DFT results

PBEsol gives Y2WO6 (C2/m, No. 12) an average volume per atom of 12.9 Å3/atom. As measured, Y2WO6 (P212121) has a volume of 13.01 Å³/atom (diffraction).

r²SCAN+rVV10 predicts that Th2IrI2 (C2/m, No. 12) has an imaginary dielectric function ε_2 (interband only) at 0.5 eV of 14, an imaginary dielectric function ε_2 (interband only) at 0.75 eV of 17, an imaginary dielectric function ε_2 (interband only) at 1 eV of 9.4, an imaginary dielectric function ε_2 (interband only) at 1.25 eV of 3.6, an imaginary dielectric function ε_2 (interband only) at 1.5 eV of 4.9 and an imaginary dielectric function ε_2 (interband only) at 2 eV of 4.4.

r2SCAN gives ZrCoPdAl (F-43m, No. 216) an ε_1 at 633 nm of 9.4 and an absorptive part ε_2 of the complex permittivity for 633 nm light of 17.

r2SCAN predicts that YScSeS (R3m, No. 160) has an electric field gradient V_zz at Y of -0.97 ×10²¹ V/m², a quadrupole asymmetry parameter for yttrium of 0.00, an electric field gradient V_zz at Sc of -0.24 ×10²¹ V/m², a quadrupole asymmetry parameter for scandium of 0.00, a size of the Sc NMR quadrupolar coupling C_Q of 1.27 MHz and a highest nuclear quadrupole resonance frequency of scandium of 0.273 MHz.

r2SCAN predicts that CaLa2HfP4 (P2/m) has a free-carrier plasma frequency of 1.44 eV, an RMS Fermi velocity of 4.12 ×10⁵ m/s, an interconnect figure of merit ρλ of 103 ×10⁻¹⁶ Ω m², a minimum unscreened plasma frequency of 1.31 eV, an ω_p,max of 1.50 eV and an electrical resistivity times electron mean free path (ρ·λ) for transport along the best axis of 96.1 ×10⁻¹⁶ Ω m².

r2SCAN gives Zr6PdZn (I4/mmm) a shear modulus G of 45 GPa and a Young's modulus E of 118 GPa.

r2SCAN gives Co2Pt3O8 (P4332, No. 212) a formation energy from the elements of -0.74 eV per atom.

r2SCAN gives Cu4Au4Ga (I4/mmm, No. 139) a free-carrier plasma frequency of 7.36 eV, an RMS Fermi velocity of 10.2 ×10⁵ m/s, an interconnect figure of merit ρλ of 9.67 ×10⁻¹⁶ Ω m², a minimum unscreened plasma frequency of 7.23 eV, an ω_p,max of 7.60 eV and an electrical resistivity times electron mean free path (ρ·λ) for transport along the best axis of 9.28 ×10⁻¹⁶ Ω m².

r²SCAN+U+rVV10 gives CsCrGe2Br8 (P-3, No. 147) a T_C of 1.9 K, a magnetic transition temperature (MFA) of 2.9 K, a Weiss constant θ of 2.9 K, a magnon bandwidth W of 0.76 meV, a spin stiffness D of 3.1 meV Å² and an exchange constant A of 0.01 pJ/m.

HSE06 predicts that Mg3Pd6Ag2Au (C2/m) (-0.8% biaxial strain in the (001) plane) has a calculated band gap E_g of 0.00 eV.

r²SCAN+rVV10 predicts that Cmcm BaPd(010)/R-3m SrCN2(01-12) (remark: this method failed a lab check: work of separation) has an interface separation energy of 0.418 J/m2.

PBEsol predicts that PbHg3Te4 (P-43m, No. 215) has a formation energy from the elements of -0.09 eV per atom.

r2SCAN predicts that YNi3Al2 (P6/mmm, No. 191) has a shear modulus G of 71.5 GPa, a Young's modulus E of 182 GPa, a Poisson ratio (ν) of 0.28, a ρ of 5.99 g/cm3, a bulk modulus of elasticity of 136 GPa and a universal elastic anisotropy (A_U) of 0.01.

r²SCAN with independent particles and HSE06's gap, at 589 nm predicts that scheelite LiGdF4 (r2SCAN-optimized structure) has an optical index n of 1.48 and a birefringence δ of 0.0138.

r²SCAN+rVV10 with HSE06 band edges predicts that the C_Bi defect in La3Cu3Bi4 (I-43d, No. 220) (defect formation energy minimized over growth conditions) has a formation energy (charge 0, Fermi level at VBM) of 4.34 eV and a formation energy (charge -1, Fermi level at VBM) of 4.36 eV.

r²SCAN+U gives CaMn(SO4)2 (P-3m1) a B/G of 2.69, a longitudinal acoustic velocity of 6.27 km s⁻¹, a S-wave velocity V_S of 3.12 km s⁻¹, a Debye-averaged speed of sound of 3.51 km s⁻¹, a Debye temperature of 444 K and a κ_L,min of 1.3 W m⁻¹ K⁻¹.